| Compound | Symmetry | Theory | Energy of Mn²⁺'s emission [eV] |
|---|---|---|---|
| CaZr(AsO4)(PO4) | I-4m2 | a hybrid's calculation of manganese's light (HSE06 ΔSCF on r2SCAN+U's structure, scaled to measurement) | 2.54 |
| Ca2PtO4 | Cmmm | a hybrid's calculation of manganese's light (HSE06 ΔSCF on r2SCAN+U's structure, scaled to measurement) | 2.025 |
| Ba2ZnTeO6 | R-3m | a hybrid's calculation of manganese's light (HSE06 ΔSCF on r2SCAN+U's structure, scaled to measurement) | 1.706 |
| double perovskite barium magnesium tungstate | - | a hybrid's calculation of manganese's light (HSE06 ΔSCF on r2SCAN+U's structure, scaled to measurement) | 1.708 |
| MgZn2S3 | Cmc2_1 | a hybrid's calculation of manganese's light (HSE06 ΔSCF on r2SCAN+U's structure, scaled to measurement) | 2.21 |